Sn$_{4}$OF$_{6}$ (space group P2$_{1}$2$_{1}$2$_{1}$) was studied in DFT (r2SCAN), where its VB1–VB2 splitting equals 0.00 eV. The (001) face of Mn$_{2}$Pd$_{6}$Ag (space group C2/m) (thickness t = 7.8 Å) was studied in DFT (r2SCAN) (remark: not the ground state), where its surface energy σ equals 1.9 J/m². Within DFT (r2SCAN), TiGeO$_{4}$ (space group Cmcm) is found to have an enthalpy of formation of -2.4 eV atom⁻¹. MnV(PO4)2F2 (space group P-1) was studied in r²SCAN+U shifted to the HSE06 gap, where its n(589 nm) at 41° from the b axis equals 2.03, its refractive index (589 nm, 50° from c) equals 2.33 and its refractive index at 589 nm in a direction 30° from the a axis equals 2.52. Within r²SCAN+rVV10 with HSE06 band edges, F on Se's site in InGeSe (space group R-3m) (in the growth that favours it most) is found to have a formation energy with the Fermi level at midgap of 1.02 eV. K2CrOF5 (space group Cmcm) was studied in hybrid DFT (HSE06), where its computed band gap equals 4.2 eV. Within hybrid DFT (HSE06), a neutral Mo vacancy in MoCoGe4 (space group Pmc21) (24-atom cell, from the pure elements) (remark: doubtful: it includes the strain energy of another functional's geometry) is found to have a formation enthalpy of 1.8 eV. When RbCaF3 (Pm-3m) is measured, the density is 3.429 g/cm³ (cubic perovskite, 298 K, X-ray density). Within DFT (r2SCAN), cubic rubidium calcium fluoride is found to have a distance to the convex hull of 0.0 meV per atom, an E$_{coh}$ of 4.81 eV atom⁻¹ and a mass per unit volume of 3.44 g cm⁻³. Within DFT (r2SCAN), Ca$_{4}$Pt$_{4}$Ge$_{3}$ (space group C2/c) is found to have a Ca 3d PDOS at E$_{F}$ (states/eV/Ca atom) of 0.19, a Pt 5d PDOS at E$_{F}$ (states/eV/Pt atom) of 0.18, a Ge 4s PDOS at E$_{F}$ (states/eV/Ge atom) of 0.026 and a Ge 4p PDOS at E$_{F}$ (states/eV/Ge atom) of 0.33. Within r²SCAN+rVV10, Bi$_{2}$Al$_{4}$O$_{9}$(001) (Pbam) with a Ti$_{5}$Si$_{3}$(10$\bar{1}$1) (P6$_{3}$/mcm) overlayer is found to have a shortest nearest-neighbour distance across the interface of 1.81 angstrom and an interface dipole of 0.51 eV. When Sc2Te3 (Fddd) is measured, the volume is 29.41 Å³/atom (298 K, diffraction). scandium(III) telluride (Sc$_{2}$Te$_{3}$) (space group Pbcn) (spin-unpolarized) was studied in r²SCAN+rVV10, where its V/N equals 30 Å³/atom. silicon phosphide (SiP) (space group P4$_{2}$/m) (carriers: holes) was studied in a model fitted to full electron-phonon transport (PBEsol, on bands fitted to HSE06's), where its highest direction-averaged hole power factor (PF), modeled by a fit to full matrix elements equals 16 μW/(cm K²). the single-layer MoSSe (S side down)/VTe$_{2}$ interface was studied in r²SCAN+rVV10 with HSE06 band edges (remark: this method failed a lab check: a barrier's change between two contacts, against spectra), where its n-type Schottky barrier equals 0.548 eV and its p-type Schottky barrier equals 1.399 eV. SrLaNpO6 (space group P-31c) was studied in r²SCAN shifted to the HSE06 gap+SOC, where its long-wavelength refractive index equals 2.05, its high-frequency dielectric constant equals 4.22, its index of refraction n for 589 nm light equals 2.13, its zero-frequency electronic birefringence Δn(0) equals 0.094, its refractive-index anisotropy at 589 nm equals 0.101 and its reciprocal dispersive power equals 15. V$_{2}$MoO$_{8}$ (space group C2/m) was studied in hybrid DFT (HSE06), where its computed band gap equals 0.8 eV. Within r²SCAN+rVV10, NaCa$_{3}$Sb$_{2}$H (space group Immm) is found to have a distance to the convex hull of 3 meV per atom, an E$_{coh}$ of 3.28 eV atom⁻¹, a mass per unit volume of 3.65 g cm⁻³ and an E$_{form}$ (SOC) of -1.036 eV atom⁻¹. Sc$_{2}$PdAl (space group Fm$\bar{3}$m) was studied in r²SCAN, from the Fermi surface, where its mean plasma frequency equals 5.01 eV. Within DFT (r2SCAN), Ba2UO5 (space group C2/c) is found to have a computed smallest direct gap including spin–orbit coupling (SOC) of 2.12 eV. Pm-3m LaCd(110) on Ia-3 Sc2O3(110) was studied in r²SCAN+rVV10 with HSE06 band edges (remark: this method failed a lab check: a barrier's change between two metals on one substrate), where its n-type Schottky barrier equals 1.19 eV and its p-type Schottky barrier equals 4.49 eV. Within DFT-PBEsol, the (001) face of PtAu$_{4}$Ag$_{4}$ (space group I4/mmm) (thickness t = 8.2 Å) (remark: doubtful: the k-mesh, or the interpolation on it, may be too coarse) is found to have a density of electronic states g(E) within roughly 0.2 eV on either side of the Fermi level of 0.309 states/eV per atom. Within DFT (r2SCAN), BaMnAsF (space group P4/nmm) is found to have a mean atoms-in-molecules (AIM) charge on Ba of 1.56 e, a mean atoms-in-molecules (AIM) charge on Mn of 0.79 e, a mean atoms-in-molecules (AIM) charge on As of -1.49 e and a mean atoms-in-molecules (AIM) charge on F of -0.86 e. Within DFT (r2SCAN), MoPd$_{12}$In$_{3}$ (space group P4/mmm) is found to have a number of electrons in occupied 5p states per In atom of 1.9 and an In 5p-band center vs. E$_{F}$ (occupied states) of -3.66 eV. Within DFT (r2SCAN), Mn$_{4}$Co$_{3}$Ru (space group Pmmm) is found to have a mean atoms-in-molecules (AIM) charge on Mn of 0.52 e, a mean atoms-in-molecules (AIM) charge on Co of -0.43 e and a mean atoms-in-molecules (AIM) charge on Ru of -0.78 e. Within DFT (LDA), Rh$_{3}$Au (space group Pm$\bar{3}$m) is found to have a V/N of 14 Å³/atom. When MoN (P63mc) is measured, the volume is 10.01 Å³/atom (diffraction). delta1-molybdenum mononitride was studied in DFT (LDA), where its V/N equals 10 Å³/atom. CuInO$_{2}$(11$\bar{2}$0) (R$\bar{3}$m) with a BeTe(110) (F$\bar{4}$3m) overlayer was studied in r²SCAN+rVV10, where its work of separation W$_{sep}$ equals 1.02 J/m², its shortest nearest-neighbour distance across the interface equals 1.51 angstrom and its interface dipole equals 0.77 eV. Within DFT (r2SCAN), Zr$_{5}$Co$_{2}$Au (space group I4/mcm) is found to have a nearest-neighbour Zr–Co distance of 2.63 angstrom and a nearest-neighbour Zr–Au distance of 2.87 angstrom. Ca$_{2}$Ag$_{3}$AuGa$_{4}$ (space group P$\bar{4}$m2) was studied in DFT (r2SCAN), where its R(450 nm) equals 65 %, its R(550 nm) equals 76 %, its R(633 nm) equals 76 % and its R(650 nm) equals 76 %. LiIrB (space group Fddd) was studied in DFT (r2SCAN), where its Ir 5d PDOS at E$_{F}$ (states/eV/Ir atom) equals 0.12 and its B 2p PDOS at E$_{F}$ (states/eV/B atom) equals 0.086. Ti$_{4}$Nb$_{4}$Sn$_{3}$ (space group I4/mmm) was studied in DFT (r2SCAN), where its bandgap calculated with spin–orbit coupling (SOC) equals 0.00 eV. Within DFT (r2SCAN), CsP$_{2}$IO$_{8}$ (space group C2/m) is found to have a main component V$_{zz}$ of the EFG tensor at Cs of -5.80 ×10²¹ V/m², a (V$_{xx}$ − V$_{yy}$)/V$_{zz}$ at the Cs site of 0.54, a magnitude of the Cs quadrupole coupling constant of 0.481 MHz, a position of the highest-frequency peak in the cesium NQR spectrum of 0.100 MHz, a main component V$_{zz}$ of the EFG tensor at P of -5.36 ×10²¹ V/m² and a (V$_{xx}$ − V$_{yy}$)/V$_{zz}$ at the P site of 0.09. Within r²SCAN+rVV10, CaSc$_{2}$Te$_{4}$ (space group Imma) is found to have an effective mass of holes in the b direction of 0.39 m_0, an effective mass of holes in the c direction of 0.52 m_0 and a hole effective mass along [100] of 0.60 m_0.